The ionization energy is 6.00 eV for gallium, 7.42 eV for lead, 5.99 eV for aluminum, 9.01 eV for tellurium, 4.96 eV for Lr, 7.83 eV for rhenium, 8.97 eV for iridium, 11.26 eV for carbon, 5.86 eV for terbium and 10.49 eV for phosphorus.